Simulation summary

Q: What does PET-OMAD-S (machine-learned potential) give for ordered In0.75Al0.25As in No. 115?
A: The G_Hill is 25.89 GPa, the modulus of elasticity (Hill average) is 67.13 GPa, the elastic stiffness constant C11 is 95.54 GPa, the elastic stiffness constant C12 is 24.74 GPa, the elastic stiffness constant C13 is 44.29 GPa and the elastic stiffness constant C33 is 76.78 GPa.

Q: What does MACE-MPA-0 (machine-learned potential) give for Fe2Co3Pd3 in Fmmm?
A: The G_Hill is 83.50 GPa and the modulus of elasticity (Hill average) is 215.8 GPa.

Q: What does PBEsol give for delafossite YCuO2 in R-3m?
A: The G_Hill is 35.08 GPa, the modulus of elasticity (Hill average) is 96.41 GPa, the elastic stiffness constant C11 is 189.3 GPa, the elastic stiffness constant C12 is 68.51 GPa, the elastic stiffness constant C13 is 94.80 GPa and the elastic stiffness constant C33 is 288.4 GPa.

Q: What does PET-OMat-S (machine-learned potential) give for Sc3NTe3 in No. 189?
A: The G_Hill is 16.26 GPa, the modulus of elasticity (Hill average) is 43.65 GPa, the elastic stiffness constant C11 is 80.82 GPa, the elastic stiffness constant C12 is 31.60 GPa, the elastic stiffness constant C13 is 20.29 GPa and the elastic stiffness constant C33 is 110.0 GPa.

Task: estimate the PET-OMAD-S (machine-learned potential) result for NbW in Pm-3m.
Answer: G_Hill 62.76 GPa, modulus of elasticity (Hill average) 171.7 GPa, maximum phonon frequency at Γ (simulation cell) 234.5 cm^-1, ΔH_mix from the Im-3m end members Nb and W -19.37 meV/atom, νH 0.368 and longitudinal wave velocity of the polycrystalline aggregate 4.647 km s⁻¹

Task: estimate the PET-OMAD-S+D3(BJ) (machine-learned potential) result for In3AlAs2Sb2 in No. 42.
Answer: G_Hill 22.94 GPa, modulus of elasticity (Hill average) 60.23 GPa, maximum phonon frequency at Γ (simulation cell) 327.8 cm^-1 and ΔE_mix vs. P-4m2 In2AsSb and P-4m2 Al2AsSb 0.906 meV/atom

Task: estimate the PBEsol result for ordered Rb0.5Na0.5Br in No. 123.
Answer: G_Hill 8.27 GPa, modulus of elasticity (Hill average) 21.27 GPa, maximum phonon frequency at Γ (simulation cell) 132.1 cm^-1, νH 0.286, longitudinal wave velocity of the polycrystalline aggregate 2.916 km s⁻¹ and speed of sound (shear waves, polycrystal) 1.597 km s⁻¹

Task: estimate the PET-MAD-S 1.6 (machine-learned potential) result for ordered In0.5Ga0.5N in No. 156.
Answer: G_Hill 73.84 GPa, modulus of elasticity (Hill average) 191.7 GPa, elastic stiffness constant C11 257.1 GPa, elastic stiffness constant C12 111.8 GPa, elastic stiffness constant C13 93.52 GPa and elastic stiffness constant C33 316.8 GPa

Task: estimate the PBEsol result for AlBP2 in No. 160 (+1.6% axial strain in the [0001] direction).
Answer: G_Hill 72.46 GPa, modulus of elasticity (Hill average) 176.2 GPa, elastic stiffness constant C11 198.1 GPa, elastic stiffness constant C12 45.98 GPa and elastic stiffness constant C13 45.02 GPa

Task: estimate the PBE+D3(BJ) result for MgSnN2 in P3m1 (on the lattice of MgGeN2).
Answer: G_Hill 44.41 GPa, modulus of elasticity (Hill average) 124.9 GPa, elastic stiffness constant C11 317.7 GPa, elastic stiffness constant C12 202.8 GPa and elastic stiffness constant C13 160.9 GPa

Q: What does PBEsol give for BeTe in No. 216 (at p = 4 GPa)?
A: The G_Hill is 44.31 GPa, the modulus of elasticity (Hill average) is 111.5 GPa, the elastic stiffness constant C11 is 118.8 GPa, the elastic stiffness constant C12 is 55.60 GPa and the elastic stiffness constant C44 is 55.56 GPa.
In experiments on BeTe (F-43m), the C11 is 89 GPa (film, Raman frequencies of folded acoustic phonons).

Task: estimate the PBEsol result for ordered Si0.5Ge0.25Sn0.25 in No. 25 ((001)-plane biaxial strain: +1.5%).
Answer: G_Hill 43.36 GPa, modulus of elasticity (Hill average) 106.5 GPa, elastic strain energy 3.744 meV/atom, average in-plane stress (tensile positive) 1.689 GPa, νH 0.228 and longitudinal wave velocity of the polycrystalline aggregate 5.388 km s⁻¹

Task: estimate the PET-OMAD-S (machine-learned potential) result for ordered YAs0.5P0.5 in No. 123.
Answer: G_Hill 49.53 GPa, modulus of elasticity (Hill average) 122.7 GPa, maximum phonon frequency at Γ (simulation cell) 246.4 cm^-1, ΔE_mix vs. Fm-3m YAs and Fm-3m YP 7.717 meV/atom, νH 0.238 and longitudinal wave velocity of the polycrystalline aggregate 5.297 km s⁻¹

Q: What does PET-OMAD-S (machine-learned potential) give for TiWC in No. 119?
A: The G_Hill is 89.65 GPa, the modulus of elasticity (Hill average) is 235.1 GPa, the elastic stiffness constant C11 is 451.7 GPa, the elastic stiffness constant C12 is 145.2 GPa, the elastic stiffness constant C13 is 138.0 GPa and the elastic stiffness constant C33 is 229.2 GPa.

Q: What does PBEsol give for ordered TaAs0.25P0.75 in No. 5?
A: The G_Hill is 123.1 GPa, the modulus of elasticity (Hill average) is 309.5 GPa, the maximum phonon frequency at Γ (simulation cell) is 416.6 cm^-1, the ΔE_mix vs. I41md TaP and I41md TaAs is 11.83 meV/atom, the νH is 0.257 and the longitudinal wave velocity of the polycrystalline aggregate is 5.681 km s⁻¹.

Task: estimate the PET-MAD-S 1.6 (machine-learned potential) result for Ga6Sb4AsP in No. 8.
Answer: G_Hill 34.83 GPa, modulus of elasticity (Hill average) 86.25 GPa, maximum phonon frequency at Γ (simulation cell) 332.5 cm^-1, ΔE_mix vs. Imm2 Ga3Sb2As and Imm2 Ga3Sb2P 0.671 meV/atom, νH 0.238 and hardness (Vickers, empirical estimate) 5.260 GPa

Task: estimate the PET-OMat-S (machine-learned potential) result for Mg2CaP2 in No. 164.
Answer: G_Hill 40.39 GPa, modulus of elasticity (Hill average) 97.86 GPa, elastic stiffness constant C11 115.5 GPa, elastic stiffness constant C12 37.83 GPa, elastic stiffness constant C13 27.91 GPa and elastic stiffness constant C33 94.31 GPa

Q: What does r2SCAN give for MoB2 in No. 191 (in the VB2 lattice) (remark: doubtful)?
A: The G_Hill is 246.2 GPa, the modulus of elasticity (Hill average) is 634.4 GPa, the νH is 0.289, the longitudinal wave velocity of the polycrystalline aggregate is 9.933 km s⁻¹, the speed of sound (shear waves, polycrystal) is 5.415 km s⁻¹ and the θD^el is 908.6 K.
Experimentally, unstrained MoB2 (phase not stated) has a Young's modulus of 569 GPa and a Debye temperature of 534 K (calorimetric, low temperature, acoustic modes only convention, low-temperature heat capacity).

Q: What does PET-OMAD-S (machine-learned potential) give for CuRuTa2 in No. 139?
A: The G_Hill is 57.25 GPa, the modulus of elasticity (Hill average) is 157.8 GPa, the elastic stiffness constant C11 is 246.5 GPa, the elastic stiffness constant C12 is 190.1 GPa, the elastic stiffness constant C13 is 194.2 GPa and the elastic stiffness constant C33 is 309.4 GPa.

Task: estimate the MACE-MPA-0 (machine-learned potential) result for WGeC2 in No. 115.
Answer: G_Hill 65.15 GPa, modulus of elasticity (Hill average) 176.8 GPa, elastic stiffness constant C11 294.2 GPa, elastic stiffness constant C12 124.2 GPa, elastic stiffness constant C13 181.7 GPa and elastic stiffness constant C33 300.9 GPa

Q: What does PET-OMAD-S (machine-learned potential) give for TiBeSi in No. 194?
A: The G_Hill is 80.60 GPa, the modulus of elasticity (Hill average) is 199.4 GPa, the elastic stiffness constant C11 is 303.4 GPa, the elastic stiffness constant C12 is 44.09 GPa, the elastic stiffness constant C13 is 111.4 GPa and the elastic stiffness constant C33 is 113.3 GPa.

Task: estimate the PET-OMAD-S (machine-learned potential) result for In3NAs2 in No. 119.
Answer: G_Hill 28.61 GPa, modulus of elasticity (Hill average) 75.72 GPa, elastic stiffness constant C11 123.3 GPa, elastic stiffness constant C12 37.89 GPa, elastic stiffness constant C13 58.38 GPa and elastic stiffness constant C33 88.48 GPa

Task: estimate the PBE result for zinc blende CdS in No. 216.
Answer: G_Hill 17.41 GPa, modulus of elasticity (Hill average) 47.12 GPa, elastic stiffness constant C11 66.52 GPa, elastic stiffness constant C12 46.91 GPa and elastic stiffness constant C44 25.56 GPa
Experiment gives CdS (P63mc) a shear modulus of 15 GPa. Experiment gives CdS (hexagonal, P63mc) a Young's modulus of 42 GPa (polycrystal, 293 K).

Task: estimate the PET-MAD-S 1.6 (machine-learned potential) result for CaCuN in P63/mmc.
Answer: G_Hill 50.91 GPa, modulus of elasticity (Hill average) 132.6 GPa, elastic stiffness constant C11 191.9 GPa, elastic stiffness constant C12 108.2 GPa, elastic stiffness constant C13 60.64 GPa and elastic stiffness constant C33 173.6 GPa